We ran r2SCAN on La₃(TeO₆)(BO₃) (#173) (calculated at 600 K) and found that its lattice thermal conductivity along the a axis within a single 100 nm grain is 1.2 W m-1 K-1, its lattice thermal conductivity κL of an individual 100 nm crystallite along the b axis is 1.2 W m-1 K-1 and its c-axis lattice thermal conductivity of a single 100 nm grain is 1.6 W m-1 K-1. When cubic Cu₂O(SeO₃) is calculated with r2SCAN, the bandgap pressure coefficient αP is 5.4 meV/GPa, the calculated dE_g/d ln V is -0.37 eV, the calculated volume deformation potential of the minimum direct band gap is -0.34 eV, the log-log slope of magnetic moment versus volume is 0.12 and the B is 67.3 GPa. Measurements on it find a bulk modulus of 74.8 GPa (cubic, quoted from earlier high-pressure experiment). When Rb3Y2PaTe6 (C2/m) is calculated with r2SCAN+rVV10, the number of 4p electrons per rubidium atom in filled states is 6.0, the EF-referenced center of mass of the occupied Rb 4p partial DOS is -12.89 eV, the number of 4d electrons per yttrium atom in filled states is 1.8, the number of 6d electrons per protactinium atom in filled states is 2.3, the number of 5f electrons per protactinium atom in filled states is 2.0 and the EF-referenced center of mass of the occupied Pa 5f partial DOS is -0.80 eV. We ran r2SCAN+U on MgVO₃ (#2) and found that its mean atomic volume is 10.0 Å³/atom. In the lab, MgVO3 (Cmmm) shows a volume of 13.88 Å³/atom (diffraction). We ran r2SCAN on Sc₃PdAg₂ (#123) and found that its ε″ (interband, 0.5 eV) is 47, its ε″ (interband, 0.75 eV) is 19, its ε″ (interband, 1 eV) is 9.9, its ε″ (interband, 1.25 eV) is 5.8, its ε″ (interband, 1.5 eV) is 6.0 and its ε″ (interband, 2 eV) is 5.6. We ran r2SCAN+rVV10 on Sc₂C(011̄1) on YScO₃(100) and found that its shortest nearest-neighbor distance across the interface is 1.97 Å and its dipole potential step across the interface is 0.412 eV. We ran HSEsol on Co3GeO4 (I-42m) and found that its calculated band-gap energy is 0.00 eV. We ran r2SCAN+rVV10 on the Fe(110)/ML ZrS₂ junction and found that its ideal work of separation (unrelaxed) is 2.060 J/m², its interlayer distance is 1.865 Å, its work function Φ of the contact is 4.927 eV and its vacuum level (VL) shift due to the added sheet is 0.212 eV. We ran r2SCAN on Sr₂Nb₂O₇ (#12) and found that its absolute value of eQV_zz/h at the niobium nucleus is 72.5 MHz and its position of the highest-frequency peak in the niobium NQR spectrum is 12.0 MHz. We ran r2SCAN+D3(BJ) on a free-standing 2D crystal of WMo₂Se₃Te₃ (#8) (thickness of 2 layers) and found that its cleaving energy is 0.45 J/m². When BaPr₂In₂O₇ (#136) (calculated at 300 K) is calculated with r2SCAN, the lattice thermal conductivity along the a axis within a single 100 nm grain is 2.4 W m-1 K-1, the lattice thermal conductivity κL of an individual 100 nm crystallite along the b axis is 2.4 W m-1 K-1 and the c-axis lattice thermal conductivity of a single 100 nm grain is 1.7 W m-1 K-1. We ran r2SCAN on K₂CrMoN₄ (#1) and found that its magnetic moment is 0.00 μB per atom. We ran HSE06 on Rh₄Fe (#166) and found that its electronic density of states near the Fermi level (within about 0.2 eV) is 0.634 states/eV per atom, its spin polarization near the Fermi level is -6.13 % and its largest on-site spin moment is 3.530 Bohr magnetons. We ran r2SCAN on Mg₂CdTe₃ (#131) and found that its magnetic moment is 0.00 μB per atom. When a C₃H₆MnN₄O₄(0 1 0) slab (#29) (N-terminated, with N and N beneath, from the bulk band edges) is calculated with HSE06, the surface IP is 7.60 eV. When amorphous Zn₂₇.₆Ga₇.₆Si₅.₃In₄O₅₅.₆ is calculated with r2SCAN+rVV10 (remark: a learned potential made the glass), the high-frequency relative permittivity (ε∞) is 3.72 and the relative permittivity εr (static) is 12.1. When a Na₂Hf(OH)₆(101̄1) slab (#148) (H-terminated, with O and Na beneath, from the bulk band edges) is calculated with HSE06, the surface EA is -0.36 eV. When CeU₂S₅ (#33) is calculated with r2SCAN, the energy above the convex hull is 0.0 meV/atom, the energy of cohesion is 5.79 eV/atom, the mass per unit volume is 7.08 g cm⁻³ and the heat of formation with spin-orbit effects included is -2.070 eV/atom. When CdZnSi₂As₄ (#82) is calculated with r2SCAN+rVV10, the mean atomic volume is 22.4 Å³/atom. We ran r2SCAN on Cu₂Au₄Al₃ (#15) and found that its shortest Cu–Cu distance is 2.50 Å, its shortest Au–Al distance is 2.56 Å and its shortest Cu–Au distance is 2.64 Å. We ran r2SCAN on CuSbSe (#31) and found that its N(EF) with SOC is 0.36 per eV per atom. When a Sn_Ga-N_O pair in InGaZnO₄ (#10) (chemically ordered alloy) is calculated with HSE06 (remark: the host may rearrange around N_O–Sn_Ga(+3); the host may rearrange around N_O(+2)), the binding energy of the complex for (N_O-Sn_Ga)³⁺ formed from N_O²⁺ + Sn_Ga⁺ (energy released on pairing) is -0.76 eV. When V4AlC2Sb (P-6m2) is calculated with r2SCAN, the electronic density of states at the Fermi level N(EF) is 0.58 per eV per atom. We ran HSE06 on TaNbRuCu (#10) and found that its lowest optical-branch frequency at the BZ center (negative for an imaginary mode) is 111.4 cm⁻¹.